Calculated properties

Within DFT-r2SCAN, hexagonal tantalum disilicide is found to have a ρ (I ∥ a) at 300 K of 37 micro-ohm cm and a resistivity ρ_c at T = 300 K of 20 micro-ohm cm. Experimentally, it has a resistivity of 40.1 μΩ cm (CrSi2 type, single crystal, in the basal plane, 298 K) and a resistivity of 20.2 μΩ cm (CrSi2 type, single crystal, along c, 298 K). Within DFT-r2SCAN, S1 Sc2 Si1 (space group Cmcm, no. 63) is found to have a ρ (I ∥ a) at 300 K of 48 micro-ohm cm, a b-axis resistivity at 300 K of 49 micro-ohm cm and a resistivity ρ_c at T = 300 K of 28 micro-ohm cm. Within PBEsol + SOC, Ge1 Se1 Th1 (space group I4/mmm, no. 139) is found to have a ρ (I ∥ a) at 300 K of 26 micro-ohm cm and a resistivity ρ_c at T = 300 K of 120 micro-ohm cm. lanthanum palladium antimonide (LaPdSb2) (space group P4/nmm, no. 129) was studied in DFT-r2SCAN, where its ρ (I ∥ a) at 300 K equals 70 micro-ohm cm and its resistivity ρ_c at T = 300 K equals 410 micro-ohm cm. Within DFT-r2SCAN, intermetallic La3MgNi8 (space group R3m, no. 160) is found to have a ρ (I ∥ a) at 300 K of 57 micro-ohm cm and a resistivity ρ_c at T = 300 K of 120 micro-ohm cm. intermetallic TbNiAl (space group P-62m, no. 189) was studied in DFT-r2SCAN, where its ρ (I ∥ a) at 300 K equals 75 micro-ohm cm and its resistivity ρ_c at T = 300 K equals 26 micro-ohm cm. zirconium zinc antimonide (Zr5ZnSb3) (space group P63/mcm, no. 193) was studied in PBEsol + SOC, where its ρ (I ∥ a) at 300 K equals 61 micro-ohm cm and its resistivity ρ_c at T = 300 K equals 38 micro-ohm cm. Within DFT-r2SCAN, Sb3 Te1 Y4 (space group Pmmm, no. 47) is found to have a ρ (I ∥ a) at 300 K of 20 micro-ohm cm, a b-axis resistivity at 300 K of 20 micro-ohm cm and a resistivity ρ_c at T = 300 K of 21 micro-ohm cm. Within DFT-r2SCAN, intermetallic Zr2Al3 (space group Fdd2, no. 43) is found to have a ρ (I ∥ a) at 300 K of 39 micro-ohm cm, a b-axis resistivity at 300 K of 58 micro-ohm cm and a resistivity ρ_c at T = 300 K of 24 micro-ohm cm. Within DFT-r2SCAN, strontium gold indium germanide (SrAuIn2Ge) (space group I4mm, no. 107) is found to have a ρ (I ∥ a) at 300 K of 14 micro-ohm cm and a resistivity ρ_c at T = 300 K of 47 micro-ohm cm. L10 CoNi was studied in DFT-PBEsol, where its ρ (I ∥ a) at 300 K equals 1.9 micro-ohm cm and its resistivity ρ_c at T = 300 K equals 1.9 micro-ohm cm. Experimentally, CoNi (alloy, Fm-3m) has a resistivity of 9 μΩ cm (300 K, four-point probe). Experimentally, CoNi (Fm-3m) has a resistivity of 24 μΩ cm (298 K). praseodymium cobalt boride (PrCo2B2) (space group I4/mmm, no. 139) was studied in DFT-r2SCAN, where its ρ (I ∥ a) at 300 K equals 21 micro-ohm cm and its resistivity ρ_c at T = 300 K equals 15 micro-ohm cm.